With r²SCAN, we obtain for Al17O21N3 (P1, no. 1) a modulus of elasticity in shear of 133 GPa and a Young's modulus of 332 GPa.
Calculations on MgPdF6 (R-3, no. 148) with r²SCAN yield a pressure coefficient of the highest-frequency mode of 2.2 cm-1/GPa, a mode Grüneisen parameter γ of the highest optical phonon of 0.13, a minimum mode Grüneisen parameter for frequencies at or above 50 cm-1 of 0.08 and a B0 of 36 GPa.
Calculations on YCuO3 (R-3c, no. 167) ((0001) plane strained biaxially by +1.6%) with HSE12s yield a theoretical band gap Eg of 0.00 eV.
With r2SCAN+rVV10, we obtain for Y4N2Te3 (Pnna, no. 52) an energy above the convex hull of 1 meV atom⁻¹, a cohesive energy Ec of 5.67 eV per atom, a mass per unit volume of 5.50 g/cm^3 and a formation energy per atom including spin-orbit coupling of -1.837 eV per atom.
With r²SCAN, we obtain for MnFe (Pmma) a theoretical band gap Eg of 0.00 eV.
With HSE06 with spin–orbit coupling, we obtain for free carriers (electrons) in Ba2SrBN3 (P4/mmm, no. 123) an absolute Seebeck coefficient S(T = 900 K) at doping level N = 1e+18 cm⁻³ of -565 uV/K, an absolute Seebeck coefficient S(T = 900 K) at doping level N = 1e+19 cm⁻³ of -369 uV/K, an absolute Seebeck coefficient S(T = 900 K) at doping level N = 1e+20 cm⁻³ of -190 uV/K and an absolute Seebeck coefficient S(T = 900 K) at doping level N = 1e+21 cm⁻³ of -112 uV/K.
With r²SCAN, we obtain for the cubic Laves phase NpRu2 (100) surface (outermost layer a half-occupied layer of Np, subsurface 2 Ru) a sphere-integrated magnetic moment of the topmost neptunium atoms of 2.07 μB and a sphere-integrated magnetic moment of the topmost ruthenium atoms of 0.51 μB.
With r2SCAN+U, we obtain for Ba4NiSbO8 (Cmmm, no. 65) a modulus of elasticity in shear of 37.4 GPa, a Young's modulus of 100 GPa, a Poisson's ratio σ of 0.34, a mass per unit volume of 6.52 g/cm^3, a K of 102 GPa and a universal elastic anisotropy index of 2.5.
Calculations on BaSr3Ag (Pm-3m, no. 221) with r²SCAN yield a net spin moment of 0.01 μB/atom.
With r²SCAN, we obtain for FePt3Al (C2/c, no. 15) a magnitude of the spin contribution to the iron magnetic moment in the presence of SOC of 3.35 μB, a magnitude of the spin contribution to the platinum magnetic moment in the presence of SOC of 0.20 μB and a net spin moment μS from a spin-orbit calculation of 3.85 μB per formula unit.
Calculations on SrCaLi2P2 (P-3m1, no. 164) with PBEsol yield a Debye temperature from elastic constants of 458.6 K.
With r²SCAN, we obtain for the BaRh2Se4 (201) surface (P2_1/m, no. 11) a surface energy per unit area of 0.54 J m⁻².
Calculations on Ag3PuCl2F6 (C2/m) with r2SCAN+U yield a net spin moment of 0.25 μB/atom.
Calculations on the point defect N_{O} in LiNbO3-type MgSnO3 with r2SCAN with HSE06 band edges yield an E(+2/+3) - E_VBM of 0.93 eV, an E_CBM - E(+2/+3) of 3.22 eV, an E(-1/0) - E_VBM of 2.83 eV and an E_CBM - E(-1/0) of 1.31 eV.
Calculations on the point defect Vac_{Ti}^{×} in Ti3Co2Al3 (P-62m, no. 189) (simulation box of 24 atoms) with r²SCAN yield a D(E) averaged from about 0.4 eV below to about 0.4 eV above EF of 0.650 states/eV per atom.
Calculations on Hg3As2BrCl (P1, no. 1) with HSE06+D3 yield an ω_max(Γ) of the simulation cell of 271.2 1/cm and a formation energy referenced to the P-1 phases of Hg3As2Cl2 and Hg3As2Br2 of 1.330 meV atom⁻¹.
With r²SCAN, we obtain for YZrAl2 (Pmmm, no. 47) an EFG Vzz (Y) of 6.95 ×10²¹ V/m², a η of the EFG at Y of 0.71, an EFG Vzz (Zr) of -5.54 ×10²¹ V/m², a η of the EFG at Zr of 0.00, an abs(CQ) for Zr of 23.6 MHz and a maximum zirconium nuclear quadrupole resonance (NQR) frequency of 7.08 MHz.
With r2SCAN+rVV10, we obtain for Ba2ZnS3 (Pnma, no. 62) (temperature: 600 K) a frequency below which phonons contribute 50% of κL in 100 nm grains of 44 1/cm and a frequency below which phonons contribute 90% of κL in 100 nm grains of 101 1/cm.
Calculations on ScAlO3 (R-3, no. 148) (temperature: 600 K) with r²SCAN yield a κL ∥ a (within one 100 nm grain) of 5.9 W/m·K, a κL along b in a single 100 nm grain of 5.9 W/m·K and a κL ∥ c (within one 100 nm grain) of 5.7 W/m·K.
Calculations on WOCl4 (I4) with r2SCAN+rVV10 and r2SCAN yield a maximum longitudinal piezoelectric modulus e of 1.53 C/m2, an effective d33 along the optimum direction of 21.5 pC/N, a largest shear piezoelectric strain coefficient of 20.6 pC/N, a hydrostatic piezoelectric strain coefficient (magnitude) of 9.6 pC/N, a maximum longitudinal piezoelectric voltage coefficient of 264 mV m/N and a largest electromechanical coupling k_t² of 38.9 %.
With HISS, we obtain for the SrMgGe (100) surface (Pnma, no. 62) (7.8 Å thick) a theoretical band gap Eg of 0.31 eV.
With r²SCAN, we obtain for Ag6Ga3Al2 (R-3m, no. 166) a bulk resistivity times mean free path along the axis where the product is largest of 15.1 ×10⁻¹⁶ Ω m².
Calculations on Y2ZnGa3 (P3m1) with HSEsol+SOC yield a theoretical band gap Eg of 0.00 eV.
With PBEsol, we obtain for the point defect Se_{S}^{×} (site 8 of 8) in ordered HfS1.6Se0.4 (P3m1, no. 156) (simulation box of 45 atoms) a theoretical maximum gap around the Fermi energy of 0.552 eV and a theoretical E_LUMO − E_HOMO of 0.552 eV. Experiment gives undoped HfS1.6Se0.4 (alloy, P-3m1) a band gap of 1.73 eV (300 K, optical absorption edge).